Calculated properties

indium gallium selenide InGaSe₂ [C2/m, monoclinic], two-dimensional structure, 3 layers; PBE+D3(BJ); energy of cleavage: 0.47 J m⁻²
LiMnCl4 [Fdd2]; r²SCAN+U; average volume per atom: 21.7 Å³ per atom
matlockite (lead fluorochloride); r²SCAN+rVV10; average volume per atom: 20.0 Å³ per atom; vs experimental value: volume = 20.32 Å³/atom (diffraction)
Li6Sn [R-3m]; GGA-PBE; D_calc: 2.04 g/cm³; cohesive energy Ec: 2.08 eV/atom; electronic DOS g(EF): 0.33 per eV per atom
calcium molybdenum arsenide CaMo₂As₂ [I4/mmm, tetragonal]; DFT-LDA; average volume per atom: 19.0 Å³ per atom
BaSrPtH6 [Aea2]; r²SCAN; electronic part of the relative permittivity at the r²SCAN level: 6.75
MoFe₆Co intermetallic [P6̄m2, hexagonal]; MACE-MPA-0 (machine-learned potential); elastic stiffness c44: 24.56 GPa; polycrystalline Poisson's ratio ν (Hill average): 0.419
VGa2 [P6/mmm]; GGA-PBEsol; lowest optical phonon frequency at Γ (imaginary shown as negative): 78.75 1/cm
GdLu5Al2C2 [P4/mmm]; r²SCAN; D_calc: 8.56 g/cm³; signed distance to the hull of all other phases (positive above): 7 meV per atom; cohesive energy Ec: 5.35 eV/atom; electronic DOS g(EF): 0.11 per eV per atom
CsZnAuCl4 [C2]; an optimally tuned hybrid (PBE-based, with a spin-orbit correction); calculated Eg,dir − Eg,fund (OT hybrid functional): 0.74 eV
Ir₃As₂P₄ [P2₁/c, monoclinic]; r²SCAN; E_f: -0.74 eV/atom
BiTeCl [P63mc]; HSE; calculated band gap: 1.81 eV; vs experimental value: band gap = 0.77 eV (an absorption edge that doping may raise slightly, at 5 K, by infrared transmission, on thin flakes)
magnesium cobalt rhodium oxide MgCoRhO₄ [Imma, orthorhombic], temperature: 300; Boltzmann equation in r²SCAN; average κL at room temperature (BTE, r2SCAN): 55.65 W m-1 K-1; lattice thermal conductivity along the least conductive direction at room temperature (r2SCAN): 50.70 W m-1 K-1; ratio of κL in the most conductive direction to that in the least conductive at room temperature (Boltzmann transport, r²SCAN): 1.19; mean fractional phonon linewidth at room temperature from r²SCAN Boltzmann transport calculations: 0.4 %; wave-like tunneling fraction of the lattice thermal conductivity at room temperature from the Boltzmann transport equation with r2SCAN: 1 %
radium lanthanum silver chloride RaLaAgCl₆ [P6̄, hexagonal]; r²SCAN+rVV10; D_calc: 4.79 g/cm³; signed distance to the hull of all other phases (positive above): 30 meV per atom; cohesive energy Ec: 4.27 eV/atom
VMn₃Rh₄ intermetallic [Im3̄m, cubic]; r²SCAN; E_f: -0.44 eV/atom
barium lead bromide BaPbBr₄ [P1̄, triclinic]; r²SCAN+rVV10; D_calc: 5.30 g/cm³; signed distance to the hull of all other phases (positive above): 36 meV per atom; cohesive energy Ec: 3.65 eV/atom
sodium gallium titanium oxide NaGaTi₂O₂ [P6̄m2, hexagonal]; a learned potential, which relaxed it where DFT didn't; relaxed volume (MLIP only): 12.42 Å³ per atom; formation energy ΔEf predicted by a machine-learned interatomic potential (MLIP) for its own relaxed structure: -1.916 eV/atom; energy above the hull after geometry optimization with a machine-learning force field alone: 53 meV per atom
anhydrite (CaSO4) [Cmcm], (100) surface, 10.5 Å film; PBEsol0; CBM depth below vacuum: 0.95 eV
CeRhCu intermetallic [Pnma, orthorhombic]; r²SCAN; D_calc: 9.27 g/cm³; signed distance to the hull of all other phases (positive above): 19 meV per atom; cohesive energy Ec: 4.95 eV/atom; electronic DOS g(EF): 0.92 per eV per atom
zinc beryllium selenide ZnBe₃Se₄ [P4̄3m, cubic]; r²SCAN+rVV10; D_calc: 4.61 g/cm³; signed distance to the hull of all other phases (positive above): 24 meV per atom; cohesive energy Ec: 3.91 eV/atom
ZrNBr, sheet, two layers, parallel, Br over Zr; PBE+D3(BJ); calculated minimum direct energy gap: 2.043 eV
calcium acetylide [I4/mmm, tetragonal]; HSE06@PBE; calculated minimum direct energy gap: 3.656 eV
hexagonal gallium(III) phosphide, -1.5% biaxial strain in the (0001) plane; GW (G₀W₀@PBEsol); calculated minimum direct energy gap: 2.275 eV; vs experimental value: GaP (P63mc): band gap = 2.19 eV (nanostructure, film, 10 K, photoluminescence excitation)
Mn₂OSe [P4̄m2, tetragonal]; r²SCAN; E_f: -1.38 eV/atom
bismuth molybdenum fluoride BiMoF₆ [Fm3̄m, cubic]; r²SCAN; D_calc: 4.35 g/cm³; signed distance to the hull of all other phases (positive above): 71 meV per atom; cohesive energy Ec: 4.18 eV/atom
CsTaB₂O₆ [P6̄2m, hexagonal]; r²SCAN (remark: without LO-TO splitting); highest phonon wavenumber at q = 0 (without LO–TO splitting): 1584 1/cm
yttrium copper germanide YCuGe [P6₃/mmc, hexagonal]; r²SCAN; D_calc: 6.52 g/cm³; signed distance to the hull of all other phases (positive above): -60 meV per atom; cohesive energy Ec: 4.73 eV/atom; electronic DOS g(EF): 0.31 per eV per atom
copper iron gallium sulfide Cu₂FeGaS₄ [P222₁, orthorhombic]; r²SCAN; total magnetic moment per atom: 0.00 Bohr magnetons per atom
C15 SmRh₂; GGA-PBE (remark: 4f moments left out); total magnetic moment per atom: 0.00 Bohr magnetons per atom; vs experimental value: saturation moment per atom = 0.177 μB (cubic Laves)
GdPt₅ intermetallic [F4̄3m, cubic]; r²SCAN; average volume per atom: 17.5 Å³ per atom
BaSr3SbI5 [P2/m]; HSE; calculated smallest direct gap: 1.79 eV
lanthanum cadmium germanide LaCd₂Ge₂ [P3̄m1, trigonal]; GGA-PBEsol (remark: without LO-TO splitting); highest phonon wavenumber at q = 0 (without LO–TO splitting): 178 1/cm